DFT results

* BeMg3SeTeS2 (No. 8): r2SCAN meta-GGA mean atomic volume 23.7 Å^3/atom
* CaSi2 (calcium disilicide) (No. 212): DFT (PBEsol) mean atomic volume 21.0 Å^3/atom; vs experiment: CaSi2 (P-3m1): volume = 22.25 Å³/atom (diffraction)
* HfZrTa2V4Ge4 (No. 107): HSE06 hybrid DFT mean atomic volume 15.7 Å^3/atom
* ScTiSbO6 (No. 4): r2SCAN+rVV10 mean atomic volume 11.2 Å^3/atom